Calculated properties

- GeSi2N4 (Pm), at p = 10 GPa: GGA-PBE static permittivity 9
- cubic lanthanum dihydride, neutral La vacancy, 48-atom simulation cell: GGA-PBEsol density of states within about 0.4 eV of the Fermi level 0.294 states/eV per atom
- Sc4Hf4Ni2Al9 (P-6m2): r²SCAN net moment 0.0 μB per atom
- LiBiPt2O4 (P4/nmm): HSE06 calculated least direct gap 2.05 eV
- ScZr2Sn (Cmcm): a learned potential, quasi-harmonic to first order, on a structure that the potential relaxed and DFT didn't mean linear thermal expansion at 300 K by a learned potential 9.4 10⁻⁶/K, mean linear thermal expansion from 300 to 1000 K by a learned potential 9.7 10⁻⁶/K, mean Grüneisen parameter at 300 K by a learned potential 1.52, thermal pressure coefficient at 300 K by a learned potential 2.73 MPa/K, thermal expansion along a at 300 K by a learned potential 6.1 10⁻⁶/K, thermal expansion along b at 300 K by a learned potential 13.8 10⁻⁶/K
- Ta2Re (P-3m1): r²SCAN bulk modulus 260 GPa
- Sc2CoNiGa2 (Pmc2_1): GGA-PBE bulk modulus 113 GPa
- arsenic(III) sulfide, two-dimensional crystal, uniaxial strain of +2% in the sheet plane, transverse to the shortest primitive vector: PBEsol+D3 energy relative to the unstrained cell 1.986 meV/atom, uniaxial stress, positive in tension 0.722 N/m
- α-germanium monotelluride: GGA-PBEsol hole mass (harmonic mean over directions) 0.128 m_e, shear modulus (Hill average) 33.20 GPa, Young's modulus (Hill average) 79.58 GPa, elastic constant C11 105.9 GPa, elastic constant C12 19.16 GPa [measured: hole mass = 0.3 m_e (2e+20 carriers per cm³, density-of-states), shear modulus = 20 GPa (resonant ultrasound spectroscopy at room temperature), Young's modulus = 50.9 GPa (resonant ultrasound spectroscopy at room temperature)]
- ZrNiAl (P-62m), +2% (11-20) biaxial strain, out-of-plane dimension fixed: GGA-PBEsol density of states within about 0.2 eV of the Fermi level 0.565 states/eV per atom
- Cs2FeO3 (C2/c), double counting: following, kelvin: 600: PBEsol+DMFT at 600 K, paramagnetic gap of the paramagnet by DMFT 0.8 eV, paramagnet's largest lasting local moment along one axis by DMFT 3.8 μB, largest instantaneous local moment along one axis by DMFT 3.91 μB
- Ba2TiReO6 (R-3m), transition: Néel: r2SCAN linear response, Monte Carlo Néel temperature by linear response 379 K